Computed values

PSn3Zr5 in P6_3/mcm, No. 193 was studied in DFT-LDA, where its volume per atom equals 20.1 Å³/atom.
Within PET-OMAD-S (machine-learned potential), rock salt OSr in Fm-3m, No. 225 (biaxial ε_∥ = +1.5%, (001) plane) is found to have a volume per atom of 17.2 Å³/atom. In experiments on unstrained OSr (Fm-3m), the volume is 17.19 Å³/atom (298 K, diffraction).